DFT results

a calculation of Ce³⁺'s light (PBEsol ΔSCF and a learned potential's force constants) run on Ca2ClF13P2 in P-1 finished: spectral width of each of the two Ce³⁺ luminescence bands at T = 300 K = 151 meV